FeLuGd₂O₆ (Cmc2₁) by r²SCAN → crystal density 7.94 g/cm^3, energy relative to competing phases 19 meV per atom, cohesive energy per atom 6.66 eV per atom
SnBiSe (P3̄m1) by r2SCAN+rVV10 → mean atomic volume 31 Å³ per atom
ScSbSe₂Te (R3m), isolated sheet, 1 layer by PET-OMat-S+D3(BJ) (machine-learned potential) → energy of cleavage 0.5 J/m^2
BiPbO₂F (P1̄), temperature: 300 by PET-MAD, anharmonic (SCPH), on a structure that the potential relaxed and DFT didn't → lowest static mode wavenumber in the superlattice at room temperature from SCPH using a machine-learned force field 8 cm-1, SCPH static frequency of the lowest cell-doubling phonon at room temperature with an MLIP 8 cm-1, static-limit frequency of the softest q = 0 optical phonon (if polar) at room temperature from SCPH with a machine-learned force field 52 cm-1, anharmonicity measure σ^A at room temperature (SCPH, MLIP) 0.31, SCPH phonon free energy at room temperature using a machine learning interatomic potential -16.3 meV per atom, onset temperature of phonon stability (SCPH, ML potential) 0.0 K
Cs2Pb4O7 (P-3) by r²SCAN → theoretical E_g 1.0 eV
ZnMgO₂ (P3m1) by PBEsol on HSE06 bands+SOC → electron mobility averaged over all directions at room temperature 182.4 cm² V⁻¹ s⁻¹, μ_e,ab (300 K) 205.8 cm² V⁻¹ s⁻¹, 300 K electron mobility along the crystallographic c-axis 135.8 cm² V⁻¹ s⁻¹, average in-plane electron mobility at room temperature (strain plane) 205.8 cm² V⁻¹ s⁻¹, electron mobility perpendicular to the strained plane at room temperature 135.8 cm² V⁻¹ s⁻¹
PbTl₅SrH (P4/nmm) by r2SCAN+rVV10 → mean atomic volume 27 Å³ per atom
NbZrCN (P3m1) by GGA-PBEsol → frequency of the lowest Γ-point optical mode (negative values denote imaginary frequencies) 191.2 cm-1, phonon-induced electrical resistivity parallel to the basal plane at room temperature 27.92 μΩ·cm, ρ_c (phonon-limited, 300 K) 13.39 μΩ·cm, electron-phonon coupling constant λ 0.276, electronic mean free path ℓ at room temperature 12.28 nm
Hg₄OHCl₃ (Pm) by HSE → theoretical E_g 3.2 eV
Pd₂Si (Fm3̄m) by GGA-PBE → frequency of the lowest Γ-point optical mode (negative values denote imaginary frequencies) 154.2 cm-1
OsAl2 (P6222) by r²SCAN → crystal density 9.76 g/cm^3, cohesive energy per atom 5.71 eV per atom
K4PbO4 (P-1) by r²SCAN → mean atomic volume 21 Å³ per atom [experiment: volume 20.79 Å³/atom (diffraction)]
Pt₆CaB₄ (P3̄m1) by r2SCAN+rVV10 → mean atomic volume 15 Å³ per atom
YSr₂SbO₆ (Fm3̄m) by r2SCAN+rVV10 (remark: without LO-TO splitting) → highest optical phonon frequency at Γ 829 cm-1
SrSi₂ (R3̄m) by r²SCAN → incompressibility 61 GPa [experiment: SrSi2 (SrSi2 type, P4332): bulk modulus 50.3 GPa]
Sn₂Na₂O₅ (Cmcm) by r²SCAN → enthalpy of formation -1.9 eV per atom